{"compound": "amorphous Ag19Se81", "method": "r2SCAN+rVV10", "remark": "a learned potential made the glass", "phonon entropy S_ph (T = 300 K) [k_B per atom]": 5.47, "ZPE [meV atom⁻¹]": 22.0}
{"compound": "Ca3Ni4Ga4", "space_group": "I-43m", "method": "r²SCAN", "energy above the convex hull [meV atom⁻¹]": 0.0, "E_coh [eV per atom]": 3.80, "DOS at E_F [per eV per atom]": 0.40, "band-structure Sommerfeld coefficient γ_band [mJ/(mol K²)]": 10.2, "ρ [g/cm^3]": 5.35}
{"compound": "CaFe2Si2", "space_group": "I4/mmm, no. 139", "method": "PBEsol+DMFT", "electronic specific heat coefficient C_el/T [mJ/(mol K²)]": 20.050}
{"compound": "WFe5", "space_group": "P-62m, no. 189", "method": "PBEsol+DMFT", "electronic specific heat coefficient C_el/T [mJ/(mol K²)]": 26.430}
{"compound": "calciotantite (CaTa4O11)", "method": "r²SCAN", "lattice vibrational entropy at 50 K [J/(mol K)]": 21, "lattice vibrational entropy at 100 K [J/(mol K)]": 78, "lattice vibrational entropy at 200 K [J/(mol K)]": 203, "lattice vibrational entropy at 298 K [J/(mol K)]": 310, "lattice vibrational entropy at 600 K [J/(mol K)]": 546, "lattice vibrational entropy at 1000 K [J/(mol K)]": 739}
{"compound": "YRu2BC", "space_group": "Cmcm, no. 63", "method": "r²SCAN", "energy above the convex hull [meV atom⁻¹]": 48, "E_coh [eV per atom]": 6.50, "DOS at E_F [per eV per atom]": 0.70, "band-structure Sommerfeld coefficient γ_band [mJ/(mol K²)]": 8.30, "ρ [g/cm^3]": 7.84}
{"compound": "tetragonal La-4310 (La4Ni3O10)", "experimental value": "La4Ni3O10 (Fmmm): density 7.16 g/cm³ (powder, 298 K, from literature cell parameters, X-ray density)", "method": "r2SCAN+U", "energy above the convex hull [meV atom⁻¹]": 12, "DOS at E_F [per eV per atom]": 0.10, "band-structure Sommerfeld coefficient γ_band [mJ/(mol K²)]": 4.1, "ρ [g/cm^3]": 7.17}
{"compound": "Ag2Au5Zn5", "space_group": "C2/m, no. 12", "method": "r²SCAN", "energy above the convex hull [meV atom⁻¹]": 40, "E_coh [eV per atom]": 2.68, "DOS at E_F [per eV per atom]": 0.26, "band-structure Sommerfeld coefficient γ_band [mJ/(mol K²)]": 7.4, "ρ [g/cm^3]": 13.12, "SOC-corrected formation energy [eV per atom]": -0.167}
{"compound": "Ag2FeAlO4", "space_group": "P-3m1, no. 164", "method": "r2SCAN+U", "constant-volume heat capacity at 50 K [J/(mol K)]": 28.0, "constant-volume heat capacity at 100 K [J/(mol K)]": 64.0, "constant-volume heat capacity at 200 K [J/(mol K)]": 122.4, "constant-volume heat capacity at 298 K [J/(mol K)]": 154.4, "constant-volume heat capacity at 600 K [J/(mol K)]": 185.6, "constant-volume heat capacity at 1000 K [J/(mol K)]": 194.4}
{"compound": "Sc2RhPtGa4", "space_group": "Amm2", "method": "r²SCAN", "energy above the convex hull [meV atom⁻¹]": 18, "E_coh [eV per atom]": 4.70, "DOS at E_F [per eV per atom]": 0.50, "band-structure Sommerfeld coefficient γ_band [mJ/(mol K²)]": 9.44, "ρ [g/cm^3]": 8.29, "SOC-corrected formation energy [eV per atom]": -0.878}
{"compound": "Sr2Ir3ZnSi4", "space_group": "P-4m2, no. 115", "method": "r²SCAN", "energy above the convex hull [meV atom⁻¹]": 122, "E_coh [eV per atom]": 5.20, "DOS at E_F [per eV per atom]": 0.56, "band-structure Sommerfeld coefficient γ_band [mJ/(mol K²)]": 13.2, "ρ [g/cm^3]": 8.63, "SOC-corrected formation energy [eV per atom]": -0.681}
{"compound": "MgO (magnesium monoxide)", "space_group": "P4_2/mnm, no. 136", "experimental value": "MgO (Fm-3m): linear thermal expansion coefficient 11 10⁻⁶/K (polycrystal, 293 K), standard entropy 27 J/(mol K) (298.15 K, evaluated compilation); MgO (NaCl structure, Fm-3m): Grüneisen parameter 1.54 (from thermal data); MgO (phase not stated): heat capacity 37.4 J/(mol K) (273 to 373 K, mean over 0 to 100 C)", "method": "PET-OMAD-S (machine-learned potential)", "frequency of the lowest Γ-point optical mode (negative values denote imaginary frequencies) [1/cm]": 98.50, "mean linear thermal expansivity at room temperature [ppm/K]": 4.628, "Grüneisen parameter at room temperature": 0.589, "heat capacity C_p at room temperature [J/(mol K)]": 36.94, "entropy at 298.15 K [J/(mol K)]": 30.94}
{"compound": "PbFCl-type lanthanum fluoroselenide (LaSeF)", "space_group": "P4/nmm, no. 129", "method": "PBEsol", "entropy at 298.15 K [J/(mol K)]": 101.34}
{"compound": "La6GeAs3Cl2", "space_group": "C2/m, no. 12", "method": "r2SCAN+rVV10", "energy above the convex hull [meV atom⁻¹]": 0.0, "E_coh [eV per atom]": 5.28, "DOS at E_F [per eV per atom]": 0.43, "band-structure Sommerfeld coefficient γ_band [mJ/(mol K²)]": 12.1, "ρ [g/cm^3]": 5.84}
{"compound": "NbBSe", "space_group": "R-3m, no. 166", "method": "PBEsol+DMFT", "electronic specific heat coefficient C_el/T [mJ/(mol K²)]": 1.761}
{"compound": "Sn5Se4", "space_group": "P2_1/c, no. 14", "method": "r2SCAN+rVV10", "lattice vibrational entropy at 50 K [J/(mol K)]": 88.2, "lattice vibrational entropy at 100 K [J/(mol K)]": 192.6, "lattice vibrational entropy at 200 K [J/(mol K)]": 330.3, "lattice vibrational entropy at 298 K [J/(mol K)]": 415.8, "lattice vibrational entropy at 600 K [J/(mol K)]": 570.6, "lattice vibrational entropy at 1000 K [J/(mol K)]": 684.9}